Compound; Space group; Theory; Remark; Energy of formation [eV/atom]; lab value
Ba4Pt3Ga; #25; DFT (r2SCAN); -; -0.76; -
B2PS; P-3m1; r²SCAN+rVV10; -; -0.42; -
Sn4BiSb; #47; r²SCAN+rVV10; -; 0.11; -
La6As5F; #12; r²SCAN+rVV10; -; -1.99; -
Ca3Cr2Si3O12; Ia-3d; BLYP; -; -2.87; formation enthalpy -6034.6 kJ/mol (uvarovite, 298 K)
Ba2Pt2Pd2As3; #119; DFT-PBEsol; -; -0.81; -
rock-salt calcium sulphide; -; BEEF-vdW; -; -2.25; formation enthalpy -482 kJ/mol (cubic)
Mg4ZnSe5; #160; DFT (r2SCAN); -; -1.34; -
Sr3Cu2Ga2; #57; DFT (r2SCAN); -; -0.26; -
AlGaO3; #15; DFT (r2SCAN); -; -2.74; -
A15 niobium stannide; -; RPBE; -; -0.15; NbSn0.3333 (alloy, Pm-3n): formation enthalpy -21.59 kJ/mol, or -0.1678 eV/atom (298 K, Knudsen effusion mass spectrometry at high temperature)
C10H18CaCl2N2O4; #14; r²SCAN+rVV10; -; -0.61; -
Sc5P4O; #79; DFT (r2SCAN); -; -1.93; -
Cs2MnICl6; #139; r²SCAN+U+rVV10; -; -1.48; -
Ga5IrSi3O15; #11; hybrid DFT (HSE06); -; -2.13; -
NaY2Hf4C2N5; #166; DFT (r2SCAN); -; -1.53; -
Ni2TiGe; P63/mmc; DFT (r2SCAN); -; -0.55; -
Y3PtAg2; #164; DFT (r2SCAN); -; -0.66; -
InGa2AlSb4; P-42m; SOGGA11; -; -0.02; -
Ta2MoCoIr2Si3; #38; DFT (LDA); doubtful: it includes the strain energy of another functional's geometry; -0.65; -
BiSb2Te3; #164; r²SCAN+rVV10; -; -0.16; -
LuNiO2; P63/mcm; r²SCAN+U; -; -2.46; -
CrCo6IrAs24; #2; DFT (r2SCAN); -; -0.28; -
HfZrCSi; #6; DFT (r2SCAN); -; -0.88; -
NaWF6; P-1; r²SCAN+U+rVV10; -; -2.87; NaWF6 (phase not stated): formation enthalpy -2211 kJ/mol, or -2.864 eV/atom (single crystal)
NiPt; #141; DFT (r2SCAN); -; -0.09; NiPt (P4/mmm): formation enthalpy -19 kJ/mol (298 K, calorimetry)
Pd8P2Te; C2/m; DFT (r2SCAN); -; -0.41; -
Ca2Zn3Ga5; #72; DFT (r2SCAN); -; -0.41; -
Fe2Ir3B; #194; DFT (r2SCAN); -; -0.16; -
Na3Y3PaSe8; #166; r²SCAN+rVV10; -; -1.90; -
Cu4Sn2S5; #166; DFT (r2SCAN); -; -0.29; -
Er9Fe10Ge10; #71; DFT (r2SCAN); -; -0.57; -